Calculated properties

We ran r2SCAN meta-GGA on CeTh3O8 (I-43m) and found that its mean atomic volume is 14.3 Å³ per atom. We ran r2SCAN meta-GGA on the (112̄1) facet of epsilon-Fe2N-type W₂C (top layer C, then 3 W and, on the other side, top layer 3 W, then 2 C) and found that its surface energy averaged over both terminations is 2.52 J/m² and its average isotropic surface stress (positive = tensile) is 2.5 N/m. When Al₂MgO₄ (#63) (under uniaxial strain of +2.25% in the [100] direction) is calculated with GGA-PBEsol, the lowest q = 0 optical phonon frequency ν_opt (minus sign if imaginary) is 102.2 cm^-1, the average high-frequency dielectric constant is 3.358 and the direction-averaged n(0) is 1.833. In the lab, unstrained Al2MgO4 (Fd-3m) shows an electronic permittivity of 3 (square of refractive index) and a refractive index of 1.72 (mean index). We ran r2SCAN meta-GGA on Ba3Bi2Zn2Sc2O5 (I4/mmm) and found that its mean atomic volume is 19.7 Å³ per atom. We ran r2SCAN meta-GGA on rock-salt InAs (#225) and found that its 5s orbital population per In atom (occupied states) is 1.1, its centre of gravity of the occupied In 5s states with respect to the Fermi energy is -5.14 eV, its 5p orbital population per In atom (occupied states) is 1.6, its 4s orbital population per As atom (occupied states) is 1.6, its centre of gravity of the occupied As 4s states with respect to the Fermi energy is -10.30 eV and its 4p orbital population per As atom (occupied states) is 3.7. When CSe₂ (#64) (without spin polarization) is calculated with r²SCAN+rVV10, the mean atomic volume is 28.3 Å³ per atom. When paraelectric SbSI (#62) is calculated with r²SCAN+D3, Reuss's bound, as under hydrostatic pressure, the B0 is 19 GPa. When ordered CdTe₀.₂₅Se₀.₇₅ (#215) is calculated with r²SCAN and r²SCAN+rVV10, the total (electronic + ionic) dielectric constant is 10.2. When IrMoTi₃ (#107) is calculated with r2SCAN meta-GGA, the magnetic moment is 0.00 Bohr magnetons per atom. When WMgSr₂N₄ (#59) is calculated with r2SCAN meta-GGA (remark: elastically unstable), the elastic constant C11 is 189 GPa, the elastic constant C12 is 44.1 GPa, the elastic constant C13 is 45.8 GPa, the elastic constant C22 is 169 GPa, the elastic constant C23 is 76.3 GPa and the elastic constant C33 is 188 GPa. When L10 PtCo (parallel spin alignment) is calculated with GGA-PBEsol, the density of states within about 0.4 eV of the Fermi energy is 1.193 states/eV per atom, the spin polarization near the Fermi level is -53.03 % and the largest on-site spin moment is 1.810 Bohr magnetons. In the lab, PtCo (P4/mmm) shows an ordered moment of 1.7 μB (for Co, on a powder). When CoMgLa₂Sr (#123) is calculated with r2SCAN meta-GGA, the absorption cross section per unit volume of a small sphere in water from 400 to 700 nm is 23 μm²/μm³ and the absorption cross section per unit volume of a small sphere in water from 700 to 1350 nm is 5.9 μm²/μm³. When V₂ZnO₄ (#1) is calculated with r²SCAN+U, the effective valence band density of states (300 K) is 2.9e+20 cm⁻³, the separation of the two highest valence bands in the VBM spin channel is 0.05 eV and the absolute energy difference between the majority- and minority-spin VBMs is 0.13 eV. We ran GGA-PBEsol on In₄BaGeSi₂ (#123) and found that its lowest q = 0 optical phonon frequency ν_opt (minus sign if imaginary) is 35.55 cm^-1. We ran PET-OMat-S (machine-learned potential) on Au₈Mo (#139) and found that its lowest q = 0 optical phonon frequency ν_opt (minus sign if imaginary) is 52.47 cm^-1. When RbBe2F5 (C2) is calculated with r2SCAN meta-GGA, the calculated Eg (nonpolar reference) is 7.38 eV.